r²SCAN predicts that Pd6As in P4/mmm, #123 has a bulk elastic modulus of 169 GPa.

PBEsol predicts that Sr2LaTaO6 in C2/m, #12 has a bulk elastic modulus of 133 GPa.

r²SCAN predicts that CoPdGe2 in Pmc2_1, #26 has a bulk elastic modulus of 138 GPa.

r²SCAN predicts that Ca2Ni3Zn in P6_3/mmc, #194 has a bulk elastic modulus of 86 GPa.

r²SCAN+U predicts that Cu4GeO6 in C222 has a bulk elastic modulus of 125 GPa.

r²SCAN+rVV10 gives wurtzite-stannite Ag2HgSnS4 a bulk elastic modulus of 59 GPa.

r²SCAN predicts that L10 NiCu in P4/mmm, #123 has a bulk elastic modulus of 193 GPa.

r²SCAN gives MgCu in Pm-3m a bulk elastic modulus of 77 GPa.

r²SCAN gives La2Ag4Ga3Al in P-4m2 a bulk elastic modulus of 83 GPa.

r²SCAN predicts that YSc5 in Cm, #8 has a bulk elastic modulus of 53 GPa.

r²SCAN gives Na6Mg2(CO3)4(SO4) in Fd-3, #203 a bulk elastic modulus of 63 GPa.

r²SCAN predicts that Gd4B4O11F2 in C2/c, #15 has a bulk elastic modulus of 154 GPa.

r²SCAN gives Ba3Sr4Ge13 in P2_1/m, #11 a bulk elastic modulus of 44 GPa.

r²SCAN gives Y5Ga4 in C2/m, #12 a bulk elastic modulus of 64 GPa.

r²SCAN+rVV10 gives SrCu2F8 in C2/m, #12 a bulk elastic modulus of 26 GPa.

r²SCAN gives CaNi2RhB in P4/mmm, #123 a bulk elastic modulus of 151 GPa.

r²SCAN predicts that half-Heusler ZrRuSb has a bulk elastic modulus of 148 GPa.

r²SCAN+rVV10 predicts that As2Se2S in C2/m, #12 has a bulk elastic modulus of 22 GPa.

MACE-MPA-0 (machine-learned potential) predicts that Ti6C5 in C2/m, #12 has a bulk elastic modulus of 224 GPa.

r²SCAN gives Mg2SSe in P3m1 a bulk elastic modulus of 55 GPa.

PBEsol predicts that TlGa2AlAs4 in I-42m, #121 has a bulk elastic modulus of 63 GPa.

r²SCAN predicts that Ba3InSb2O9 in P-3m1 has a bulk elastic modulus of 144 GPa.

r²SCAN+rVV10 gives Sc6Ru7Ga16 in Fm-3m, #225 a bulk elastic modulus of 138 GPa.

r²SCAN gives Mn2Fe in C2/c, #15 a bulk elastic modulus of 86 GPa.

r²SCAN predicts that CeN in Fm-3m has a bulk elastic modulus of 123 GPa. Experiment gives CeN (Fm-3m) a bulk modulus of 135.2 GPa (powder, angle-dispersive synchrotron XRD in diamond anvil cell).

r²SCAN gives Mn12Os17 in I-43m, #217 a bulk elastic modulus of 244 GPa.

r²SCAN+rVV10 predicts that BaCdAsF in P4/nmm, #129 has a bulk elastic modulus of 53 GPa.

BEEF-vdW gives NbRh3 in Pm-3m a bulk elastic modulus of 238 GPa.

r²SCAN predicts that Ba6Mg5In in Immm, #71 has a bulk elastic modulus of 18 GPa.

r²SCAN gives lanthanum gallium garnet in Ia-3d, #230 a bulk elastic modulus of 161 GPa.

r²SCAN predicts that YPtAl4 in Cmcm, #63 has a bulk elastic modulus of 103 GPa.

r²SCAN+rVV10 gives Cu2TcCl6 in R-3 a bulk elastic modulus of 24 GPa.